Compound & Space group & System & Functional & Remark & Result & lab value \\
\hline
AsTaO$_{4}$ & No. 36 & - & DFT-r2SCAN & - & density 6.791 g/cm³; mean distance to the nearest neighbour 1.883 Å; lattice constant a 3.897 Å; lattice constant b 14.37 Å; lattice constant c 5.586 Å; mean distance from the As site to its 6 nearest neighbours 2.319 Å & - \\
SiP & No. 147 & no spin & r2SCAN+rVV10 & - & volume 21.0 Å³/atom & SiP (Cmc21): volume = 20.64 Å³/atom (293 K, diffraction) \\
Rb3TaS4 & I-43m & - & DFT-r2SCAN & - & volume 32.9 Å³/atom & - \\
Sc$_{2}$HfGa$_{2}$ & No. 127 & - & DFT-r2SCAN & - & bulk modulus 94 GPa & - \\
La$_{8}$CoPdPt$_{2}$ & No. 10 & - & DFT-r2SCAN & - & states at the Fermi level 0.72 per eV per atom & - \\
amorphous Sn$_{19.1}$Ga$_{8.7}$Si$_{7}$O$_{65.2}$ & - & - & r2SCAN+rVV10 & a learned potential made the glass & harmonic heat capacity (100 K) 0.173 J/(g K); harmonic heat capacity (150 K) 0.263 J/(g K); harmonic heat capacity (200 K) 0.335 J/(g K); harmonic heat capacity (250 K) 0.391 J/(g K); harmonic heat capacity (300 K) 0.433 J/(g K); harmonic heat capacity (400 K) 0.490 J/(g K) & - \\
AgMg$_{2}$InS$_{4}$ & No. 8 & - & DFT-r2SCAN & - & electron mass (along b) 0.20 m_e; electron mass (at 4° from c) 0.25 m_e; electron mass (at 4° from the normal to the bc plane) 0.31 m_e & - \\
Cd$_{4}$MnFe$_{4}$Al$_{6}$S$_{20}$ & No. 5 & - & DFT-r2SCAN & - & density 3.23 g/cm³; energy above competing phases 26 meV/atom; cohesive energy 3.99 eV/atom & - \\
Sr$_{7}$Zr(BO$_{3}$)$_{6}$ & No. 148 & at 300 K & DFT-r2SCAN & - & lattice thermal conductivity within one 100 nm grain (a) 0.91 W/(m K); lattice thermal conductivity within one 100 nm grain (b) 0.91 W/(m K); lattice thermal conductivity within one 100 nm grain (c) 1.2 W/(m K) & - \\
RbSb2O4(PO4) & C2/c & - & DFT-r2SCAN & - & field gradient Vzz (Rb) 6.13 ×10²¹ V/m²; field gradient's asymmetry (Rb) 0.73; quadrupole coupling size (Rb) 19.8 MHz; highest NQR line (Rb) 10.7 MHz; field gradient Vzz (P) 1.04 ×10²¹ V/m²; field gradient's asymmetry (P) 0.86 & - \\
TlAgTeO$_{3}$ & No. 45 & - & r2SCAN and r2SCAN+rVV10 & signs depend on the cell's orientation & Pockels coefficient (r13) -1.87 pm/V; Pockels coefficient (r23) -1.87 pm/V; Pockels coefficient (r42) -1.79 pm/V; Pockels coefficient (r51) -1.35 pm/V; Pockels coefficient (r33) 0.93 pm/V & - \\
Zr5GaSb3 & P63/mcm & - & DFT-r2SCAN & - & volume 21.1 Å³/atom & - \\
Sr$_{2}$MnO$_{2}$Cl$_{2}$ & No. 139 & +1.6% uniaxial strain along [001], other dimensions held & PBEsol+DMFT & - & largest lasting moment of a d shell in the paramagnet 4.791 μB; largest instantaneous moment of a d shell 4.812 μB & - \\
Tl$_{2}$NpGeSe$_{4}$ & No. 10 & - & r2SCAN+rVV10 & - & largest spin moment within a sphere 3.09 μB & - \\
La8PtP3Te4 & R-3m & - & r2SCAN+rVV10 & - & plasma frequency 1.87 eV; rms Fermi velocity 3.14 ×10⁵ m/s; resistivity times mean free path 49.7 ×10⁻¹⁶ Ω m²; lowest plasma frequency 1.83 eV; highest plasma frequency 1.95 eV; resistivity times mean free path along best axis 44.2 ×10⁻¹⁶ Ω m² & - \\
Y$_{3}$Sc$_{2}$Sb$_{3}$ & No. 193 & - & r2SCAN+rVV10 & - & electrons per atom (filled shells, Y 4d) 2.2; band centre from the Fermi level (filled shells, Y 4d) -1.97 eV; electrons per atom (filled shells, Sc 3d) 2.0; band centre from the Fermi level (filled shells, Sc 3d) -1.64 eV; electrons per atom (filled shells, Sb 5s) 1.5; band centre from the Fermi level (filled shells, Sb 5s) -10.05 eV & - \\
MnCoNi14 & Amm2 & -3.6% uniaxial strain along [010] & DFT-r2SCAN & - & density of states within about 0.4 eV of the Fermi level 1.036 states/eV per atom; spin polarisation near the Fermi level -71.87 %; largest spin moment on one atom 3.478 μB; energy relative to the unstrained cell 14.15 meV/atom; uniaxial stress, positive in tension -12.31 GPa & - \\
Mn & No. 229 & - & r2SCAN+SOC & - & magnetic anisotropy constant 0.0050 MJ/m³; magnetic anisotropy energy 0.0005 meV per magnetic atom & - \\
ZrAu2 & I4/mmm & - & r2SCAN+rVV10 & - & formation energy -0.64 eV/atom & - \\
GaCrCl$_{2}$F & No. 123 & - & DFT-HSE06 & - & sizes of the largest moments within atomic spheres (Cr) 3.05 μB & - \\
MgAu$_{2}$Zn$_{4}$ & No. 136 & - & DFT-r2SCAN & - & colour CIELAB (L*) 85; colour CIELAB (a*) 1; colour CIELAB (b*) -3; colour CIELAB (C*) 3 & - \\
Bi$_{2}$Se$_{2}$S & No. 62 & fluorine at the sulfur position, in the growth that favours it most & r2SCAN+rVV10 with HSE06 band edges & - & formation energy with Fermi level in mid gap 0.11 eV & - \\
Ge$_{6}$Si$_{5}$C$_{3}$ & No. 8 & phosphorus at the carbon position (next to 4 Ge), 1 in 6 & DFT-r2SCAN & - & substitution energy -1.24 eV & - \\
Cd$_{4}$Co & No. 87 & - & BEEF-vdW & - & formation energy 0.17 eV/atom & - \\